Computed values

KSbS2 (C2/c) by HSE06@PBE => theoretical smallest direct gap 2.396 eV; vs experimental value: band gap = 1.67 eV (polycrystal, 300 K, database entry flagged as not calculated)
Na2Be2O3 (I213) by r2SCAN meta-GGA => density 2.20 g/cm³, energy above competing phases 75 meV/atom, cohesive energy 4.87 eV/atom
orthorhombic lanthanum vanadium trioxide by r2SCAN+U => density 6.50 g/cm³
NbRuPtAl (P4mm) by r2SCAN meta-GGA => formation energy -0.7 eV/atom